First-principles data

- tetragonal AuO (P4_2/mmc, tetragonal): BEEF-vdW lowest optical phonon at the zone centre (negative if imaginary) 98.46 cm⁻¹
- monoclinic Ba2LaNbO6 (C2/m, monoclinic), +2% strain applied along the [010] axis: r2SCAN+D3(BJ) static dielectric constant 53.3 [expt.: unstrained Ba2LaNbO6 (C2/m): static permittivity 45 (Hakki-Coleman resonator)]
- Cs2UO2Br4 (P21/c), at 300 K: r2SCAN+rVV10 cubic forces at classical thermal displacements percent of harmonic 20
- tetragonal MnHfSnO6 (P4_2nm, tetragonal): r2SCAN+U energy above hull 72 meV/atom, density 7.32 g/cm³, formation energy with spin-orbit coupling -2.497 eV/atom
- monoclinic LaMg11Rh (C2/m, monoclinic): DFT (r2SCAN) permittivity at 633 nm (ε1) -15, permittivity at 633 nm (ε2) 18
- hexagonal Pd2Cu (P6_3/mmc, hexagonal): DFT (r2SCAN) mean Bader basin volume (Pd) 15.5 Å³, mean Bader basin volume (Cu) 11.0 Å³
- CdSiAsN (I212121): DFT (r2SCAN) formation energy -0.29 eV/atom
- trigonal BaPtPuO6 (P-31c, trigonal): DFT (r2SCAN) energy above hull 86 meV/atom, cohesive energy 5.25 eV/atom, density 7.61 g/cm³, formation energy with spin-orbit coupling -2.202 eV/atom
- hexagonal Mo2P3 (P-6m2, hexagonal), (0001)-plane biaxial strain: +2.25%, cell clamped out of plane: hybrid DFT (HSE06) lowest optical phonon at the zone centre (negative if imaginary) 146.4 cm⁻¹
- tetragonal Na2HgSiS4 (I-42m, tetragonal), same cell size and shape as Ag2HgSiS4: HISS+SOC computed band gap 3.10 eV
- MgBe2S3 (Cc), self-trapped electron: DFT (r2SCAN) (remark: no self-trapped carrier was found) trapping energy 0.00 eV
- monoclinic Sr2OsO6 (P2_1/c, monoclinic): hybrid DFT (HSE06) computed band gap 2.38 eV
- rhombohedral BaIrPd2Ga4 (R-3m, rhombohedral): DFT (r2SCAN) electrons per atom (filled shells, Ba 5p) 5.9, band centre from the Fermi level (filled shells, Ba 5p) -13.62 eV, electrons per atom (filled shells, Ir 5d) 8.1, band centre from the Fermi level (filled shells, Ir 5d) -3.07 eV, electrons per atom (filled shells, Pd 4d) 9.3, band centre from the Fermi level (filled shells, Pd 4d) -3.52 eV
- tetragonal SrSnTe2 (P4/mmm, tetragonal): r2SCAN+rVV10 bulk over shear modulus 1.80, longitudinal sound speed 3.59 km/s, transverse sound speed 2.03 km/s, mean sound speed 2.26 km/s, Debye temperature 206 K, minimum lattice thermal conductivity 0.40 W/(m K)
- Ti2Sn3O10 (Cmm2): DFT (r2SCAN) volume 11.4 Å³/atom
- La4Rh2I (R-3m): r2SCAN+rVV10 absorption of a small sphere in water (400 to 700 nm) 17 μm²/μm³, absorption of a small sphere in water (700 to 1350 nm) 7.7 μm²/μm³
- triclinic Tl2AcMnO6 (P1, triclinic): DFT (r2SCAN) sizes of spin moments (with spin-orbit coupling, Mn) 3.19 μB
- trigonal SrInAlF6 (P312, trigonal), same cell size and shape as CaInAlF6: HSE06+BSE binding energy of the lowest direct exciton 1.185 eV, energy of the lowest bright exciton 3.790 eV, refractive index at 589 nm with excitons 1.773
- orthorhombic BiAsS3 (Pnma, orthorhombic): r2SCAN+rVV10 electron effective mass 0.37 m_e
- tetragonal Nb2IrPd (P4/mmm, tetragonal): DFT (r2SCAN) states at Fermi level with spin-orbit coupling 0.75 per eV per atom
- orthorhombic Y2BeO4 (Fddd, orthorhombic): DFT (r2SCAN) density 4.85 g/cm³, energy above competing phases 148 meV/atom, cohesive energy 6.81 eV/atom
- Rb2NaMnF6 (I4/mmm): r2SCAN+U bulk over shear modulus 1.76, longitudinal sound speed 4.53 km/s, transverse sound speed 2.57 km/s, mean sound speed 2.86 km/s, Debye temperature 345 K, minimum lattice thermal conductivity 0.88 W/(m K)
- orthorhombic ordered Cd0.75Hg0.25Te (Pmm2, orthorhombic), Au replacing Cd (site 2 of 2), 1 out of 12: DFT (r2SCAN) lattice constant a 4.615 Å, lattice constant b 9.242 Å, lattice constant c 6.545 Å, mean distance from the doped site to its 4 nearest neighbours 2.730 Å, change in volume per atom -1.142 %
- β-PbO (Pbcm): G0W0 from r2SCAN (with r2SCAN's spin-orbit coupling added) computed least direct gap by G0W0 with spin-orbit coupling 3.42 eV, computed excess of the least direct gap over the band gap by G0W0 with spin-orbit coupling 0.33 eV